At the PBE level, CaBe2P2 in P-3m1 shows a computed bandgap of 0.7 eV. According to PBEsol, hcp hafnium metal in P6_3/mmc, hexagonal (remark: without LO-TO splitting) has a top zone-centre optical mode of 102 cm⁻¹. According to PBE, B1 lead monosulfide (+3.6% equibiaxial strain in (001)) has an E(ε) − E(0) of 25.86 meV per atom and an average in-plane normal stress (+ tensile, − compressive) of 3.887 GPa. According to r²SCAN+rVV10 with independent particles and HSE06's gap, Zr2FeNiSb2 in I-42d (gap: HSE06, wavelength: 589, thickness: 500) has an ε_∞ (IPA) of 17.23. At the r²SCAN+DMFT on the frontier bands at 600 K, paramagnetic level, Ba2FeO4 in Cmce (bands: r2scan, kelvin: 600) shows an E_g from paramagnetic frontier-band DMFT of 1.4 eV, a screened local moment along a single axis in paramagnetic frontier-band DMFT of 4 Bohr magnetons and an instantaneous local moment √⟨m_z²⟩ from DMFT for the frontier bands of 3.97 Bohr magnetons. At the LDA level, hexagonal WMo3O8 in P-6m2, hexagonal (under uniaxial strain of +2% in the [1-100] direction, other dimensions fixed) (remark: doubtful: the gap is so narrow that the bands may be inverted) shows a hole effective mass (harmonic mean over directions) of 0.529 m₀. At the r2SCAN level, baddeleyite-type titanium(IV) oxide in P2_1/c, monoclinic shows a volume per atom of 10 Å3/atom. Experiment gives it a volume of 8.68 Å³/atom (diffraction). According to PBEsol, Ti3InN in Pm-3m has a v_L (polycrystal) of 5.788 km/s, a S-wave velocity of the polycrystalline material of 2.308 km/s and a θ_D from elastic constants of 320.7 K. At the revPBE level, tetragonal dipotassium nickel tetrafluoride in I4/mmm, tetragonal shows a largest atomic spin magnetic moment of 1.554 Bohr magnetons. Experiment gives K2NiF4 (I4/mmm) an ordered moment of 2 μB (K2NiF4 type, for Ni). At the r²SCAN+U level, ilmenite-type NiMnO3 shows a D_calc of 5.67 g cm⁻³ and a signed distance to the hull of all other phases (positive above) of -43 meV per atom. At the r2SCAN level, orthorhombic gallium(III) phosphate in Imma, orthorhombic shows a ΔE_f of -2.3 eV atom⁻¹. In the lab, GaPO4 (trigonal, P3121) shows a formation enthalpy of -1413 kJ/mol. According to PBEsol, hexagonal Pd2SbAs in P-6m2, hexagonal has a D_calc of 9.11 g cm⁻³ and an electronic DOS g(E_F) of 0.46 per eV per atom. At the PBE level, tetragonal MgOsGa2 in P4_2/mnm, tetragonal shows a magnetic moment per atom of 0.0 μB per atom. According to r2SCAN, triclinic NaLuMnSc2F12 in P1, triclinic has a signed distance to the hull of all other phases (positive above) of 45 meV per atom. At the HSE06@PBE level, a sheet of ZrSnS4 shows a computed direct gap E_g,dir of 1.890 eV. According to PET-MAD-S 1.6 (machine-learned potential), CdIrSi3 in I4mm (remark: without LO-TO splitting) has a top zone-centre optical mode of 449 cm⁻¹.